Cu2 Ge1 Se1 Te2 (Imm2)
functional: r2SCAN+rVV10, harmonic
highest phonon frequency calculated with r2SCAN: 232 cm⁻¹
S_vib(298 K, r2SCAN): 237.0 J/(mol K)
r2SCAN most negative phonon frequency (0 if no imaginary modes): 0 cm⁻¹
RMS displacement of Ge along one axis at 0 K (r2SCAN): 0.0443 Å
r2SCAN Ge-projected mean phonon frequency ⟨ω⟩: 163 cm⁻¹
r²SCAN average force constant of germanium: 132 N/m

NiSb2 IMC
functional: DFT-r2SCAN
(V_compound − V_elements)/V_elements: -14.0 %
heat of formation (ΔH_form): -56.4 kJ/mol
energy relative to the lowest-energy decomposition products: -6.6 kJ/mol
modulus of elasticity: 124 GPa
B: 96 GPa
shear modulus: 48 GPa

Co1 Zr2 (I4/mcm)
functional: DFT-r2SCAN
energy above the convex hull: 46 meV atom⁻¹
energy of cohesion: 5.54 eV/atom
N(E_F): 0.85 per eV per atom
bare Sommerfeld coefficient: 5.97 mJ/(mol K²)
ρ: 7.18 g cm⁻³
lab value: Sommerfeld coefficient = 27.99 mJ/(mol K²) (at a low temperature, by calorimetry)

Ru1 Si2 Y2 (P4/mbm)
functional: PBEsol+DMFT
linear specific heat coefficient γ: 6.325 mJ/(mol K²)

Gd1 Pd2 Th1 (Amm2)
functional: DFT-r2SCAN
energy above the convex hull: 0.0 meV atom⁻¹
energy of cohesion: 5.36 eV/atom
N(E_F): 0.72 per eV per atom
bare Sommerfeld coefficient: 6.84 mJ/(mol K²)
ρ: 10.55 g cm⁻³
formation enthalpy with spin-orbit coupling: -0.831 eV/atom

Co3 Ru7 W2 (Pm)
functional: PBEsol+DMFT
linear specific heat coefficient γ: 30.49 mJ/(mol K²)

ilmenite NiTiO3 (R-3)
functional: r2SCAN+U
phonon entropy at 50 K: 2.5 J/(mol K)
phonon entropy at 100 K: 14.0 J/(mol K)
phonon entropy at 200 K: 49.0 J/(mol K)
phonon entropy at 298 K: 82.0 J/(mol K)
phonon entropy at 600 K: 156.5 J/(mol K)
phonon entropy at 1000 K: 217.0 J/(mol K)
lab value: standard entropy = 85.8 J/(mol K) (298 K)

In3 Sn3 Zr10 (P-62m)
functional: r2SCAN+rVV10, quasi-harmonic to first order, at constant pressure, with the electrons' part, if any
r2SCAN isobaric heat capacity at 300 K: 392 J/(mol K)

Co2 Cu1 Ni3 (P-3m1)
functional: PBEsol+DMFT
linear specific heat coefficient γ: 113.70 mJ/(mol K²)

La2 N4 Sr3 (C2/m)
functional: DFT-r2SCAN
energy above the convex hull: 60 meV atom⁻¹
energy of cohesion: 4.60 eV/atom
N(E_F): 0.09 per eV per atom
bare Sommerfeld coefficient: 1.98 mJ/(mol K²)
ρ: 5.09 g cm⁻³

rutile NbO2
functional: PBEsol+DMFT
linear specific heat coefficient γ: 4.200 mJ/(mol K²)

Mg1 Nb2 O5 (Cmcm)
functional: PBEsol+DMFT
linear specific heat coefficient γ: 5.496 mJ/(mol K²)

Co1 V1 (Pm-3m), ε_[110] = +0.5%, uniaxial
functional: PBEsol+DMFT
linear specific heat coefficient γ: 25.28 mJ/(mol K²)

Cu8 Sn4 Sr3 (P63mc)
functional: DFT-r2SCAN
energy above the convex hull: 54 meV atom⁻¹
energy of cohesion: 3.59 eV/atom
N(E_F): 0.36 per eV per atom
bare Sommerfeld coefficient: 12.8 mJ/(mol K²)
ρ: 7.03 g cm⁻³
formation enthalpy with spin-orbit coupling: -0.283 eV/atom

LaTi2In3 (P4/mmm)
functional: PBEsol+DMFT
linear specific heat coefficient γ: 25.992 mJ/(mol K²)

In4 Ni2 Y1 (Pnma)
functional: DFT-r2SCAN
energy above the convex hull: 32 meV atom⁻¹
energy of cohesion: 3.66 eV/atom
N(E_F): 0.42 per eV per atom
bare Sommerfeld coefficient: 6.86 mJ/(mol K²)
ρ: 8.07 g cm⁻³